HSE06 hybrid DFT run on GaAl3O6 [No. 2] finished: calculated band gap = 5.78 eV; vs experiment: GaAl3O6 (alloy, R-3c): band gap 7.88 eV (film, XPS energy-loss onset)
r2SCAN+D3(BJ) run on Be2SeTe [I-42d], +2.25% biaxial strain in the (100) plane finished: volume = 20.0 Å³/atom
r2SCAN meta-GGA run on Ti8GeBi2 [C2/m] finished: magnetisation = 0.058 T, spin polarisation at Fermi level = -10 %
r2SCAN+rVV10 run on C2H8B2F6LiNO [No. 63] finished: distance to the next valence band = 0.07 eV
r2SCAN+rVV10 run on BaPd(010) on cubic TaN(100) finished: work of separation = 0.863 J/m², shortest distance across = 2.83 Å, contact potential = -0.938 eV
r2SCAN meta-GGA run on YAgTe2 [No. 113] finished: shear modulus = 22 GPa, Young's modulus = 57 GPa
r2SCAN+U shifted to the HSE06 gap run on MgFeF6 [P-1] finished: refractive index at 589 nm (at 62° from a) = 1.57, refractive index at 589 nm (at 41° from a) = 1.85, refractive index at 589 nm (at 30° from c) = 1.92
HSE06 hybrid DFT run on GdSeI [Pmmn] finished: calculated least direct gap = 3.11 eV, calculated band gap with spin-orbit coupling = 2.89 eV